Sc20Si12C (P2/m) was studied in r²SCAN, where its resistivity–mean free path product along the worst axis equals 53.7 ×10⁻¹⁶ Ω m².
Within r²SCAN with HSE06 band edges, a-Al₂O₃ covered by Ir₃Y (remark: a learned potential made the glass; doubtful) is found to have a ΦBp of 4.244 eV.
a film of NbIr (101) on ferric oxide (0001) was studied in r²SCAN+rVV10 (remark: this method failed a lab check: work of separation), where its ideal work of separation (W_sep) equals 3.05 J/m².
Sc₂Ir₃Ga (R3̄m, #166) (constrained to the Y₂Ir₃Ga lattice) was studied in SCAN+rVV10, where its N(E) within ~0.2 eV of EF equals 0.700 states/eV per atom.
Y₅Ag₂Bi (I4/mcm, #140) was studied in r²SCAN, where its heat of formation equals -0.44 eV atom⁻¹.
Cl on O's site in GeAt4O12 (P-1) (site 2i at 0.16 0.24 0.88, in equilibrium with the phases into which the crystal would decompose) was studied in r²SCAN with HSE06 band edges, where its formation energy at the VBM for charge state +1 equals -0.02 eV, its formation energy at the VBM for charge state 0 equals 2.47 eV and its formation energy at the VBM for charge state -1 equals 4.42 eV.
NbMn2Te6 (C2/m) (+1.6% biaxial strain in the (010) plane) was studied in rVV10, where its N(E) within ~0.2 eV of EF equals 0.503 states/eV per atom, its spin polarisation near the Fermi level equals -37.04 %, its maximum site-projected spin moment equals 2.669 μ_B, its elastic strain energy equals 2.640 meV per atom and its average in-plane normal stress (+ tensile, − compressive) equals 0.911 GPa.
W₂Ir₅Pd (Amm2, #38) was studied in r²SCAN, where its smallest iridium–iridium separation d_min equals 2.70 Å, its closest W–Ir contact distance equals 2.70 Å and its closest W–Pd contact distance equals 2.72 Å.
Within r²SCAN, anti-CdI2-type Ti₂O (+1% strain applied along the [11̄00] axis) is found to have a wavenumber of the lowest-lying optical phonon at the Brillouin zone centre (negative if imaginary) of 167.9 cm⁻¹.
Ag₂CdO₄ (I4₁/amd, #141) (temperature: 600 K) was studied in r²SCAN, where its frequency below which phonons contribute 50% of κL equals 101 cm⁻¹ and its frequency below which phonons contribute 90% of κL equals 234 cm⁻¹.
Within r²SCAN, W3Cu2Al4 (C2/m) is found to have an atomic volume of 14.3 Å³/atom.
CaSc₄Au₅ (P4/mmm, #123) was studied in r²SCAN, where its interband contribution to ε2 at 3 eV equals 7.5 and its interband contribution to ε2 at 5 eV equals 7.1.
Within HSE06+D3, a 2D form of beta-CuI (P3̄m1, #164) (2-layer) is found to have a calculated VBM–CBM gap of 3.16 eV. Experiment gives bulk CuI (zincblende, F-43m) a band gap of 3.12 eV (direct, T up to about 10 K).
Within r²SCAN, AlF₃ (P6₃22, #182) is found to have an atomic volume of 9.7 Å³/atom. As measured, AlF3 (R-3c) has a volume of 10.90 Å³/atom (diffraction).
In2S3 (C2/m) was studied in HSE06, where its calculated VBM–CBM gap equals 1.81 eV. As measured, In2S3 (β, I41/amd) has a band gap of 2.1 eV (indirect).
ordered Hf₀.₅Ti₀.₅Zn (P4mm, #99) (constrained to the HfTiAg₂ lattice) was studied in PET-MAD-S 1.6 (machine-learned potential) (remark: without LO-TO splitting), where its highest-frequency Γ mode without LO–TO splitting equals 220 cm⁻¹.
Ge-site Sb in K₂GeSe₃ (P1̄, #2) was studied in r²SCAN+rVV10 with HSE06 band edges, where its transition level ε(+/0) measured from the VBM equals 1.09 eV, its transition level ε(+/0) measured down from the CBM equals 1.58 eV, its transition level ε(0/-) measured from the VBM equals 1.49 eV and its transition level ε(0/-) measured down from the CBM equals 1.18 eV.
BaNi₄O₈ (R3̄m, #166) was studied in r²SCAN+U, where its vibrational free energy at 50 K equals 76 meV per atom, its vibrational free energy at 100 K equals 75 meV per atom, its vibrational free energy at 200 K equals 68 meV per atom, its vibrational free energy at 298 K equals 54 meV per atom, its vibrational free energy at 600 K equals -20 meV per atom and its vibrational free energy at 1000 K equals -173 meV per atom.
HfCuSi (Pnma, #62) was studied in r²SCAN, where its elastic shear modulus equals 95 GPa and its modulus of elasticity equals 239 GPa.
Within r²SCAN shifted to the HSE06 gap + SOC, C4H8F2O6Pb2S2 (C2/c) is found to have a n (E ∥ b, λ = 589 nm) of 1.78, a refractive index approximately perpendicular to (001) at a wavelength of 589 nm of 1.79 and a real part of the refractive index at 589 nm with the electric field 3° off the a axis of 1.80.
Within r²SCAN, Ti₂RuB₂ (P4/mbm, #127) is found to have a D(EF) of 0.17 per eV per atom.
Nb3S5 (P1) was studied in HSE06 + SOC, where its intrinsic S at T = 300 K along the principal axis with the smallest σ equals 54 uV/K, its intrinsic S at T = 600 K along the principal axis with the smallest σ equals 41 uV/K and its intrinsic S at T = 900 K along the principal axis with the smallest σ equals 37 uV/K.
a film of copper disulfide (110) on hexagonal gallium nitride (112̄0) was studied in r²SCAN+rVV10, where its shortest nearest-neighbour distance across the interface equals 1.75 Å and its dipole-induced potential shift at the interface equals 0.33 eV.
Within HSE06, Ca2InNbO6 (P21/c) is found to have an electronic dielectric constant of 4.13, a refractive index n of 2.03, a n_max − n_min of 0.022, a sub-bandgap reflectance of 0.116 and an electronic contribution to the polarizability of 15.2 Å³ per formula unit.